Simulation summary

Crystal	Symmetry	System	measured	Method	Remark	Result
Cs6MgTl6Sn6	R-3, no. 148	-	-	r²SCAN	-	formation energy from the elements -0.25 eV atom⁻¹
CrHPO3·2H2O	P212121, no. 19	-	-	r2SCAN+U	-	EFG V_zz (Cr) -2.76 ×10²¹ V/m²; Cr quadrupolar asymmetry parameter η_Q 0.13; magnitude of e²qQ/h at the Cr site 10.0 MHz; highest Cr NQR frequency 5.03 MHz; EFG V_zz (P) -1.86 ×10²¹ V/m²; P quadrupolar asymmetry parameter η_Q 0.20
BiB2O4(OH)	P31, no. 144	-	-	r2SCAN shifted to the HSE06 gap	-	ordinary index n_o at 589 nm (E ⊥ c) 1.98; n (E ∥ c, λ = 589 nm) 2.00
gamma2-Mn5Al8	-	-	-	r²SCAN	the magnetic order is undecided	magnetic moment per atom 0.28 Bohr magnetons per atom
Y2RuPd	P4/mmm	-	-	r²SCAN	-	T_c using a Morel–Anderson pseudopotential μ* of 0.10 0.00 K; T_c using a Morel–Anderson pseudopotential μ* of 0.16 0.00 K
In2B4N3P3	C222, no. 21	-	-	GGA-PBEsol	-	cell volume per atom 11.7 A^3/atom
a-Ge0.26As0.38Se0.36	-	-	-	r2SCAN+rVV10	a learned potential made the glass; this method failed its lab check; its conductivities tend to be low	Allen-Feldman thermal conductivity at 300 K 0.168 W m⁻¹ K⁻¹; D_th at 300 K 0.118 mm²/s
RbIn2TiI6	P1, no. 1	-	-	r2SCAN+U+rVV10	-	energy above the convex hull 87 meV per atom; crystal density 4.42 g cm⁻³; formation energy E_f calculated with spin–orbit coupling (SOC) -0.838 eV atom⁻¹
Ga4SbAs3	P-43m	As on Ga's site	-	r2SCAN+rVV10 with HSE06 band edges	further charges may be stable	ZPL (h⁺ capture at q = 0) 0.44 eV; relaxation energy E_rel (hole capture, initial charge 0) 0.11 eV; ⟨ħω⟩ (h⁺ capture, initial q = 0) 21 meV; lower bound to the Huang-Rhys S factor for hole capture at a centre in charge state 0 5.4; ΔE_b (classical, nonradiative hole capture, q = 0) 0.25 eV; E_em (radiative h⁺ capture, initial charge 0) 0.33 eV
Y5Pd2Te2	Cmce, no. 64	-	-	r²SCAN	-	degree of elongation of the equilibrium particle shape 1; flatness of the minimum-surface-energy crystal shape 1.729; largest {hkl} Wulff area fraction 41 %; Wulff-shape surface energy Σγ_hkl A_hkl/ΣA_hkl 0.75 J/m²; energy of formation for a particle 5 nanometres in size -0.929 eV atom⁻¹; equilibrium morphology sphericity 0.89
TaAl	Cmcm, no. 63	-	TaAl (phase not stated): band gap 0 eV (metallic, no gap)	AM05	-	theoretical E_g 0.00 eV
Rb2TaBr4Cl2	C2/m	-	-	r2SCAN+rVV10 shifted to the HSE06 gap	-	theoretical offset of the absorption onset above the band gap 0.05 eV; E_onset (direct absorption, α = 10/μm) 2.69 eV; coefficient of direct absorption for 589 nm light 0.49 per μm; η_max of an ideal 0.5 μm thick solar cell (direct transitions only) 14.4 %
CdSb6S8I4	P-1, no. 2	-	-	r2SCAN+rVV10	-	bulk modulus divided by modulus of rigidity 2.01; speed of longitudinal sound waves 2.68 km s⁻¹; shear-wave speed c_s 1.47 km s⁻¹; average sound velocity 1.64 km s⁻¹; θ_D 159 K; glass limit of κ_lat 0.33 W m⁻¹ K⁻¹
La5As2O10Br	C2/m, no. 12	-	-	r²SCAN	-	formation energy from the elements -3.09 eV atom⁻¹
(100) MgZnO2 surface	Pmmn, no. 59	slab thickness = 7.5 Å	-	HSE	-	E_vac − E_VBM 5.70 eV
Y4Sb2Te	I-42d, no. 122	-	-	r2SCAN+rVV10	-	EFG V_zz (Y) -1.73 ×10²¹ V/m²; Y quadrupolar asymmetry parameter η_Q 0.05; EFG V_zz (Sb) 7.62 ×10²¹ V/m²; Sb quadrupolar asymmetry parameter η_Q 0.26; magnitude of e²qQ/h at the Sb site 100 MHz; highest Sb NQR frequency 29.6 MHz
tetragonal scheelite bismuth orthovanadate	-	n-type conduction	-	r2SCAN+SOC	-	Seebeck coefficient at 600 K and a carrier concentration of 1e+18 cm⁻³ -745 μV K⁻¹; Seebeck coefficient at 600 K and a carrier concentration of 1e+19 cm⁻³ -547 μV K⁻¹; Seebeck coefficient at 600 K and a carrier concentration of 1e+20 cm⁻³ -349 μV K⁻¹; Seebeck coefficient at 600 K and a carrier concentration of 1e+21 cm⁻³ -154 μV K⁻¹
RbTeSe	C2, no. 5	-	-	r2SCAN+rVV10	-	electron DOS mass m_de 0.78 mₑ; N_c at 300 K 1.7e+19 cm⁻³; energy of the next conduction band above the lowest one 0.69 eV; effective hole mass 2.3 mₑ; hole density-of-states effective mass 3.5 mₑ; effective density of states for holes at T = 300 K 1.7e+20 cm⁻³
TiV3	P4/nmm, no. 129	-	-	HISS	doubtful: it relaxed to a cell whose proportions differ from the given one's by over 8%	mean density of states in a window of roughly ±0.4 eV centred on E_F 0.960 states/eV per atom
indium(I) fluoride (InF)	Pbcm, no. 57	-	-	r2SCAN+rVV10	-	cell volume per atom 18.8 A^3/atom
Y2Pt3Cu	P63/mmc, no. 194	-	-	GGA-PBEsol	-	cell volume per atom 17.7 A^3/atom
YPaS4	C2/m, no. 12	-	-	r2SCAN+rVV10	-	in-plane electron effective mass 3.5 mₑ; electron DOS mass m_de 9.0 mₑ; N_c at 300 K 6.8e+20 cm⁻³; energy of the next conduction band above the lowest one 0.00 eV; effective hole mass 0.89 mₑ; in-plane effective mass of holes 0.79 mₑ
K2U3O8(TeO3)2	P-1, no. 2	-	-	r²SCAN	-	static dielectric constant κ 15.5
SrY2O4	Cmcm	interstitial O, in the growth that favours it most	-	r2SCAN with HSE06 band edges	-	defect formation energy at the valence band maximum (q = +1) 0.96 eV; defect formation energy at the valence band maximum (q = 0) 1.88 eV; defect formation energy at the valence band maximum (q = -1) 5.26 eV; defect formation energy at the valence band maximum (q = -2) 7.77 eV
LiGaW2O8	P2/c	Nb on W's site	-	r2SCAN with HSE06 band edges	-	ZPL (e⁻ capture at q = 0) 3.60 eV
SrAs	Immm	-	-	GGA-PBEsol	-	softest optical mode frequency at q = 0 (negative if unstable) 80.77 cm⁻¹
Ta4Nb5	P-3m1, no. 164	-	-	MACE-MPA-0 (machine-learned potential)	-	formation energy from the elements 0.00 eV atom⁻¹
perovskite PrScO3 (001) covered by L21 Co2FeGa (110), coincidence cell 2	-	-	-	r2SCAN+rVV10	-	shortest distance across the interface 1.92 angstrom; interfacial dipole 1.74 eV
Ni3Pd5	Im-3m, no. 229	-	-	r²SCAN	-	formation energy from the elements 0.04 eV atom⁻¹
Y6Co2Sb	Immm, no. 71	-	-	r²SCAN	-	shortest Co–Co distance 2.21 angstrom; minimum Y–Co interatomic distance 2.72 angstrom; minimum Y–Sb interatomic distance 3.10 angstrom
Hf3ZrP4O2	Amm2, no. 38	-	-	rSCAN	-	mean density of states in a window of roughly ±0.2 eV centred on E_F 0.136 states/eV per atom
C10H17ON	P1, no. 1	-	volume 8.70 Å³/atom (298 K, diffraction)	r2SCAN+rVV10	-	cell volume per atom 8.0 A^3/atom